## Pbcn AlTaO4(001) on Pnma GeS(100)
r2SCAN+rVV10 results
interfacial work of separation: 0.334 J/m^2
shortest interatomic distance across the interface: 2.94 Å
interfacial dipole energy: -0.137 eV

## calcium pentafluoroaluminate in P2₁/c, no. 14, at a temperature of 300 K
r2SCAN meta-GGA results
phonon thermal conductivity in the a direction inside one 100 nm grain: 1.9 W/m-K
lattice thermal conductivity along the b axis within a single 100 nm grain: 2.0 W/m-K
grain-interior phonon thermal conductivity parallel to c at 100 nm grain size: 3.3 W/m-K

## NbGa in Cmcm, no. 63, under biaxial strain of -0.5% in the (010) plane
rSCAN results
remark: doubtful: the average over energy may be far from the value at the Fermi level itself, and can even change the other way
mean density of states in a window of roughly ±0.2 eV centred on E_F: 0.244 states/eV per atom

## CsRhTe₂ in R3̄m, no. 166
GGA-PBEsol results
E_f: -0.6 eV/atom

## V2WTa2 in R-3m
SevenNet-l3i5 (machine-learned potential) results
incompressibility: 224 GPa

## Ru₅AuGa₆ in Immm, no. 71
TM results
remark: doubtful: it includes the strain energy of another functional's geometry
E_f: -0.4 eV/atom

## UO₂(NO₃)₂·6H₂O in Cmc2₁, no. 36
r2SCAN+rVV10 results
electric field gradient V_zz at U: 103 ×10²¹ V/m²
asymmetry parameter of the electric field gradient at U: 0.43

## FeCo₈ in I4/mmm, no. 139, double counting: fixed, bands: pbesol, kelvin: 600
PBEsol+DMFT at 600 K with a fixed double counting results
magnetic-ion PDOS normalized to the total DOS at the poorer DMFT gap edge (0 when the gap is absent or determined by a wide band): 0.00 %

## CaCu₈Sn₃ in P3m1, no. 156
r2SCAN meta-GGA results
average partial charge on calcium by Bader partitioning: 1.31 e
average partial charge on copper by Bader partitioning: -0.20 e
average partial charge on tin by Bader partitioning: 0.09 e

## SrCaN₂ in C2/m, no. 12, (001) facet, top layer Ca, then N
r2SCAN meta-GGA results
computed band gap at the surface: 0.59 eV

## Tl₂PuSbSe₄ in P2/m, no. 10
r2SCAN+rVV10 results
shortest Sb–Se distance: 2.89 Å
shortest Pu–Se distance: 2.91 Å
shortest Tl–Se distance: 3.26 Å

## silver selenite in P2₁/c, no. 14
r2SCAN meta-GGA results
silver 4d occupation number per atom: 9.9
occupied Ag 4d band centre relative to the VBM: -1.78 eV
selenium 4p occupation number per atom: 2.2
occupied Se 4p band centre relative to the VBM: -5.42 eV
oxygen 2p occupation number per atom: 4.9
occupied O 2p band centre relative to the VBM: -3.59 eV

## KCd(CO₃)F in P6̄c2, no. 188
r2SCAN meta-GGA results
high-frequency edge of the phonon DOS: 1526 cm^-1
highest Γ-point LO phonon wavenumber: 1526 cm^-1
mean vibrational frequency: 419 cm^-1
Debye temperature from the mean lattice vibrational frequency: 804 K
width of the largest phonon bandgap: 352 cm^-1
phonon zero-point energy E_ZP: 78.0 meV/atom

## Hf₂Co₂In in P4/mbm, no. 127
GGA-PBEsol results
incompressibility: 156 GPa

## GdFe3(BO3)4 in R32
r2SCAN+U and HSE06 results
static dielectric constant κ: 16

## MgCrCl₄ in C2/c, no. 15
r2SCAN+U+rVV10 results
effective mass of holes in the b direction: 5.0 m₀
effective mass of holes in the c direction: 6.5 m₀

## AgPbBr₃ in Pm, no. 6, under biaxial strain of +1.2% in the (001) plane
GGA-PBEsol results
average high-frequency dielectric constant: 4.645
n_avg (long-wavelength limit, mean over directions): 2.155

## Gd6NpO12 in R-3
r2SCAN+U results
neptunium 5f occupation number per atom: 3.5
occupied Np 5f band centre relative to the VBM: -1.60 eV
oxygen 2p occupation number per atom: 4.8
occupied O 2p band centre relative to the VBM: -1.92 eV

## magnesium aluminate spinel in Fd3̄m, no. 227, point defect V_Mg
r2SCAN with HSE06 band edges results
ZPL of the conduction-band-to-defect transition (initial charge state -1): 4.25 eV
reorganization energy for electron capture by the q = -1 defect: 1.39 eV
mean phonon energy of the q → q − 1 electron-capture transition with q = -1: 80 meV
lower limit of the Huang-Rhys parameter for electron capture at q = -1: 17.5
classical energy barrier to non-radiative electron capture by the defect in charge state -1: 1.47 eV
vertical emission energy for radiative electron capture by the -1 state: 2.86 eV

## Cs₃Rb₂Ti₈O₁₈ in Pm, no. 6
r2SCAN meta-GGA results
D_calc: 4.51 g/cm3
energy above the convex hull of competing phases: 43 meV/atom
cohesive energy: 5.95 eV/atom
DOS at the Fermi level: 0.17 per eV per atom

## Ca₂CoTaO₆ in P2₁/m, no. 11
HSE06 hybrid DFT results
electronic contribution to the dielectric constant: 4.96
index of refraction (n): 2.23
optical birefringence: 0.256
reflectance in the transparent region below the gap: 0.145
optical polarizability: 15.8 Å³ per formula unit

## InSnSb in P3m1, on the lattice of AuSnSb
WC results
remark: doubtful
average v_F: 9.607 10⁵ m/s

## CsBiZnSe₃ in P2₁/m, no. 11
r2SCAN+rVV10 results
shortest Zn–Se distance: 2.44 Å
shortest Bi–Se distance: 2.77 Å
shortest Cs–Se distance: 3.61 Å

## Ca₂Ir₄CuGe₃ in P4̄m2, no. 115
r2SCAN meta-GGA results
average partial charge on calcium by Bader partitioning: 1.45 e
average partial charge on iridium by Bader partitioning: -1.02 e
average partial charge on copper by Bader partitioning: 0.12 e
average partial charge on germanium by Bader partitioning: 0.35 e

## Cs₂CdSn₃Se₈ in P2₁2₁2₁, no. 19
r2SCAN+rVV10 results
average volume per atom: 33 Å³ per atom
lab value: volume 33.44 Å³/atom (293 K, diffraction)

## Na₃AcSc₂Te₆ in C2/m, no. 12
r2SCAN+rVV10 results
occupied Te 5s band centre relative to the VBM: -10.22 eV
tellurium 5p occupation number per atom: 4.8
occupied Te 5p band centre relative to the VBM: -1.81 eV

## non-crystalline Al₀.₆La₀.₃₄Ta₀.₀₆O₁.₅₆
r2SCAN+rVV10 results
remark: a learned potential made the glass
glass-limit thermal conductivity at 300 K from Cahill's formula: 0.96 W/m-K
Cahill minimum lattice thermal conductivity κ_min at high temperature: 1.1 W/m-K
v_L: 5.40 km/s
transverse sound velocity v_t: 2.83 km/s

## Sc₃Zr₃CuTe₂ in P6̄2m, no. 189
r2SCAN meta-GGA results
shear modulus G: 51.6 GPa
Young's modulus: 130 GPa
ν: 0.26
D_calc: 6.10 g/cm3
incompressibility K: 88.5 GPa
universal elastic anisotropy index: 0.13

## Zr₃CoB₇ in Cmcm, no. 63
r2SCAN meta-GGA results
E_f: -0.8 eV/atom

## half-Heusler YAuSn, (100) facet, top layer a half-occupied layer of Au, then YSn
r2SCAN meta-GGA results
isotropic surface stress f (tensile positive): 0.2 N/m

## YHf₄S₈ in R3̄m, no. 166
r2SCAN meta-GGA results
unscreened Drude plasma energy: 3.65 eV
minimum unscreened plasma energy over polarizations: 2.12 eV
lowest-energy plasmon: 1.68 eV
extent of the optically clear region above the plasmon energy: 0.42 eV
percentage of solar radiation absorbed by an opaque slab: 61 %
daylight transmittance of a 10 nm film: 72 %

## CsNp2S5 in Immm
r2SCAN+rVV10 results
energy above the convex hull: 57 meV/atom
cohesive energy: 4.90 eV/atom
D_calc: 6.24 g/cm3
formation energy with SOC: -1.646 eV/atom